r2SCAN+rVV10 gives Ag₃SbTe₄ in Pmn2₁ an occupied Te 5s band centre relative to EF of -11.50 eV, a number of 5p electrons per tellurium atom in filled states of 4.5 and an occupied Te 5p band centre relative to EF of -2.93 eV.
r2SCAN+rVV10 predicts that barium sulfide (Ba₃S₂) in R3̄m has a number of electrons outside the atoms per formula unit of 0.29.
DFT (r2SCAN) gives scandium ruthenium silicide (Sc₅Ru₆Si) in Immm a plasma frequency of 4.10 eV, a vF,rms of 4.47 ×10⁵ m/s, a λ × ρ0 of 14.3 ×10⁻¹⁶ Ω m², an ωp,min of 3.00 eV, a plasma frequency along the direction where it is highest of 5.63 eV and a figure of merit ρλ along the optimal transport axis of 8.24 ×10⁻¹⁶ Ω m².
r2SCAN with spin–orbit coupling predicts that cubic aluminum phosphide has a thermoelectric power of the undoped crystal at 900 K of -328 uV/K.
SevenNet-0 (machine-learned potential) gives intermetallic Nb₃Ru₄Ir in I4/mmm a GH of 19.67 GPa, a Young's modulus (Voigt–Reuss–Hill average) of 57.38 GPa, an elastic stiffness constant C11 of 245.2 GPa, an elastic stiffness constant C12 of 214.8 GPa, an elastic stiffness constant C13 of 226.0 GPa and an elastic stiffness constant C33 of 276.2 GPa.
r2SCAN+U predicts that MoO3 in R-3 has a K0 of 36 GPa.
r2SCAN with HSE06 band edges gives the hydrogen interstitial in calcium titanium silicate in C2/c (in the growth environment that most promotes this defect) (remark: further charges may be stable) an E_form (EF at midgap) of -0.19 eV.
hybrid DFT (HSE06) predicts that potassium silver thorium sulfide (K₂Ag₂ThS₄) in C2/m (under uniaxial strain of +1.6% in the [100] direction) has a maximum distance from Ag to its first-shell neighbors of 2.943 Å and an average strain perpendicular to the loading direction of -0.327 %.
hybrid DFT (HSE06) gives tetragonal tungsten trioxide in P4/ncc (remark: doubtful: the cell's symmetry or starting geometry may have kept it from a lower structure) an absorption edge at α = 10 μm⁻¹ of 2.952 eV, a reflectance at 589 nm of 21.15 %, a n at 589 nm of 2.703, an imaginary part of the refractive index at 589 nm of 0.006, a n at 193 nm of 1.762 and an imaginary part of the refractive index at 193 nm of 2.108. When WO3 (P21/c) is measured, the refractive index is 2.5 (single crystal, 298 K, mean of principal indices, modified Chaulnes method).
DFT (r2SCAN) predicts that SrCaFe2As3P in Pm has a formation energy per atom of -0.78 eV atom⁻¹.
r2SCAN+U+rVV10 gives tantalum vanadium oxide (TaVO₅) in Pnma a lowest optical phonon frequency of 46 cm^-1, a highest Γ-point phonon frequency including LO–TO splitting of 1039 cm^-1 and a width of the range with a negative dielectric constant within the 770–1250 cm⁻¹ window of 131 cm^-1.
DFT (r2SCAN) predicts that intermetallic Ni₂RuPt in I4̄m2 has a formation energy per atom of 0.04 eV atom⁻¹.
r2SCAN+U predicts that nickel gallium aluminum oxide (NiGaAlO₄) in Imma (temperature: 600 K) has an intragrain lattice thermal conductivity along a for a grain size of 100 nm of 8.8 W/m-K, a lattice thermal conductivity along the b axis within a single 100 nm grain of 11 W/m-K and a phonon thermal conductivity in the c direction inside one 100 nm grain of 9.3 W/m-K.
DFT (r2SCAN) gives intermetallic MgPtGa₅ in P4/mmm (remark: metallic, and in good metals electrons carry most of the heat) a K/μ of 6.25, a P-wave velocity VP of 3.63 km s⁻¹, a transverse speed of sound of 1.32 km s⁻¹, a mean sound speed of 1.50 km s⁻¹, a θD of 172 K and a minimum lattice contribution to the thermal conductivity of 0.52 W/m-K.
DFT (r2SCAN) predicts that cesium sodium indium iodide (Cs₂NaInI₄) in P2/m ((001) biaxial strain, ε = +1%) has a lowest zone-center optical phonon frequency (negative if imaginary) of 17.16 cm^-1, a mean high-frequency relative permittivity of 3.376 and a directionally averaged long-wavelength refractive index of 1.837.
DFT (r2SCAN) gives BaBi2Ga2O7 in C2 (at 300 K) a third-order anharmonic force in classically sampled thermal configurations as a percent of the harmonic force of 18, a percent 4-phonon contribution to τ⁻¹ of heat-carrying phonons of 16 and a percentage of κ_lat carried by phonon coherences of 13.
r2SCAN+U+rVV10 gives manganese tin bromide (Mn₅SnBr₁₂) in C2/m a minimum manganese–bromine bond distance d_min of 2.70 Å and a minimum tin–bromine bond distance d_min of 2.94 Å.
r2SCAN+U gives cobalt manganese chromium oxide (Co₂Mn₃Cr₃O₁₆) in Cm a logarithmic derivative of the magnetic moment with respect to volume of 0.62.
DFT (r2SCAN) gives sodium aluminum germanide (NaAlGe) in P4/nmm a mean atomic volume of 21.0 Å³/atom. As measured, it has a volume of 21.46 Å³/atom (diffraction).
DFT (r2SCAN) gives the lithium interstitial in melt-quenched amorphous ZrO (atomic ratio Zr:O = 33.3:66.7) (site average) (remark: the same calculation in HSE06 failed its lab check; a learned potential made the glass) a charge-state transition level (+/0) referenced to the VBM of 3.74 eV.
r2SCAN+rVV10 shifted to the HSE06 gap gives Rb₂SnSb₂Se₆ in P3̄ a computed excess of the optical onset over the energy gap of 0.37 eV, a direct-transition absorption coefficient α(589 nm) of 2.4 per μm and a maximum theoretical PV efficiency for a 0.5-micrometer-thick absorber (direct absorption only) of 20.9 %.
MS1 predicts that Lu₂C₃N₆ in C2/m has a me* of 0.79 m_e.
r2SCAN+rVV10 and r2SCAN gives Ca6N2Te3 in R-3c a dimensionless Fröhlich coupling strength for electrons of 1.82, an electron polaron binding energy of 73 meV, a polaron mass for electrons of 1.4 m_e, a hole Fröhlich parameter αh of 1.35, a stabilisation energy of the hole polaron of 53 meV and a hole polaron effective mass of 0.67 m_e.
r2SCAN+U predicts that thallium copper rhodium fluoride (Tl₂Cu₃RhF₁₂) in C2/m has an EFG tensor eigenvalue Vzz for Tl of 2.84 ×10²¹ V/m², a Tl quadrupolar asymmetry parameter ηQ of 0.08, an EFG tensor eigenvalue Vzz for Rh of -25.8 ×10²¹ V/m² and a Rh quadrupolar asymmetry parameter ηQ of 0.13.